Simulation summary

With HSE, we obtain for orthorhombic Naples yellow (Ima2, orthorhombic) a calculated lowest direct bandgap of 3.35 eV, a calculated E_g (with SOC) of 3.12 eV and a calculated smallest same-k valence-to-conduction gap with SOC of 3.33 eV. With an optimally tuned hybrid with spin-orbit coupling, we obtain for RbSc(SeO₃)₂ (P6₃mc, hexagonal) (geometry optimized with r2SCAN) a calculated lowest direct bandgap of 7.29 eV. When it is measured, the optical gap is 4.9 eV (298 K, UV-vis diffuse reflectance). With HSE06+D3, we obtain for Ba₂MgCd₃As₄ (P4̄m2, tetragonal) a calculated lowest direct bandgap of 0.48 eV, a calculated E_g (with SOC) of 0.45 eV, a theoretical density of 6.29 g/cm3 and a decomposition energy ΔE_d (compound minus competing phases) of 38 meV atom⁻¹. With HSE, we obtain for MgSb4Te7 (P-3m1) a calculated lowest direct bandgap of 0.57 eV. With HSE, we obtain for C₇H₅Cl₂N₃ (P1̄, triclinic) a calculated lowest direct bandgap of 4.30 eV and a calculated E_g (with SOC) of 4.04 eV. With HSE, we obtain for Zr3Pt3As4 (I-43d) a calculated lowest direct bandgap of 1.73 eV, a calculated E_g (with SOC) of 1.53 eV and a calculated smallest same-k valence-to-conduction gap with SOC of 1.64 eV. With HSE, we obtain for FrCuScF₆ (Imma, orthorhombic) a calculated lowest direct bandgap of 4.66 eV and a calculated E_g (with SOC) of 4.56 eV. With HSE, we obtain for Eu2Si2O7 (Pnma) a calculated lowest direct bandgap of 3.37 eV.